Calculated properties

chalcopyrite Ga2AsP [I-42d], P monovacancy, at the chemical potential limit most favorable to the defect / r²SCAN with HSE06 band edges (remark: further charges may be stable) / formation energy with Fermi level in mid gap: 2.34 eV
NH4F·NH3 [Pca21] / r²SCAN+rVV10 / shear modulus: 6.8 GPa / Young's modulus: 18.5 GPa / Poisson ratio: 0.37 / density: 1.09 g/cm³ / hydrostatic bulk modulus: 23.4 GPa / universal anisotropy index: 0.24
MnFeNi4Ga2 [P4/mmm] / PBEsol / net moment: 0.91 μB per atom
MoSi2(110)/Mg3Sb2(0001) junction / r²SCAN+rVV10 / shortest distance across: 2.56 Å / interface dipole: 0.95 eV
Hg2GeTe4 [I-4] / HSE06 / calculated least direct gap: 0.79 eV / calculated band gap with spin-orbit coupling: 0.49 eV / calculated least direct gap with spin-orbit coupling: 0.49 eV [observed: band gap 0.4 eV (polycrystal, Goldsmid-Sharp estimate from the measured Seebeck maximum)]
rock-salt MgO, electrons / r²SCAN + spin-orbit coupling / Seebeck coefficient at 300 K (doping 1e+18 per cm³): -365 μV/K / Seebeck coefficient at 300 K (doping 1e+19 per cm³): -179 μV/K / Seebeck coefficient at 300 K (doping 1e+20 per cm³): -52 μV/K
Rb4BiH [Cmcm] / r²SCAN+rVV10 shifted to the HSE06 gap / calculated onset above band gap: 0.26 eV / onset of direct absorption at 10 per μm: 1.60 eV / direct absorption at 589 nm: 27 per μm / efficiency of an ideal solar cell 0.5 μm thick by direct absorption: 25.5 %
LiHgNpO5 [C2/c] / r²SCAN shifted to the HSE06 gap / calculated onset above band gap: 0.11 eV / onset of direct absorption at 10 per μm: 3.36 eV / direct absorption at 589 nm: 0.00 per μm / efficiency of an ideal solar cell 0.5 μm thick by direct absorption: 6.3 %